Computed values

[DFT (r2SCAN)] zinc-blende BeS (space group F-43m), at 3 GPa: lattice parameter a = 4.822 Å, crystal density = 2.434 g/cm3, average nearest-neighbour interatomic distance = 2.088 Å, distance from sulfur to the closest atom in its first coordination shell = 2.088 Å, first-shell S bond distance (max.) = 2.088 Å, (V − V0)/V0 = -2.869 % [observed: BeS (cubic, F-43m) at ambient pressure: density 2.36 g/cm³ (298 K); BeS (sphalerite, F-43m) at ambient pressure: a = 4.86 Å (powder)]
[optB86b-vdW] Cs2ZnSn3Se8 (space group P212121): lattice parameter a = 7.830 Å, b = 12.516 Å, unit-cell edge length c = 18.435 Å [observed: a = 7.815, b = 12.653, c = 18.375 Å (293 K, diffraction, on the paper's own axes)]